Calculated properties

Q: What does r²SCAN give for La3C (space group R-3m)?
A: The atomic volume is 30.7 Å³ per atom.

Task: estimate the HSE result for In3Ga3TeSe5Cl6 (space group P1).
Answer: atomic volume 31.7 Å³ per atom

Q: What does GGA-PBEsol give for SnSi5 (space group Imm2) (-4.5% axial strain in the [001] direction)?
A: The atomic volume is 21.6 Å³ per atom.

Q: What does r²SCAN give for Li2PuAu2Sb2 (space group R-3m)?
A: The atomic volume is 21.0 Å³ per atom.

Q: What does r²SCAN give for LiGe (space group I41/a)?
A: The atomic volume is 17.1 Å³ per atom.
Experiment gives it a volume of 17.23 Å³/atom (293 K, diffraction).

Q: What does r²SCAN give for Sr5PtAu (space group P21/m)?
A: The atomic volume is 39.0 Å³ per atom.

Q: What does LAK give for Cu2MoO4 (space group Fd-3m)?
A: The atomic volume is 11.8 Å³ per atom.

Q: What does GGA-PBEsol give for SrMg2Sn2 (space group I4/mmm) (+1.2% axial strain in the [110] direction)?
A: The atomic volume is 27.7 Å³ per atom.

Task: estimate the r²SCAN result for Ce2WMoN6 (space group P21/c).
Answer: atomic volume 12.1 Å³ per atom

Task: estimate the HSE result for CsCuMgS2 (space group I-4m2).
Answer: atomic volume 24.0 Å³ per atom

Q: What does GGA-PBEsol give for Sr2PtAuGa12 (space group I4/mmm) (+1% biaxial strain in the (100) plane)?
A: The atomic volume is 19.6 Å³ per atom.

Q: What does r2SCAN+U give for CoPd2F9 (space group C2)?
A: The atomic volume is 12.5 Å³ per atom.

Q: What does SevenNet-l3i5 (machine-learned potential) give for CoPd (space group Pmma) (-1.5% equibiaxial strain in (001))?
A: The atomic volume is 13.3 Å³ per atom.

Q: What does r²SCAN give for Sc4Mn3Al16 (space group P4/mmm)?
A: The atomic volume is 17.0 Å³ per atom.

Task: estimate the r2SCAN+rVV10 result for CaSnI4 (space group P2/m).
Answer: atomic volume 40.6 Å³ per atom

Q: What does LDA give for K2ScH5 (space group P4/mmm)?
A: The atomic volume is 17.5 Å³ per atom.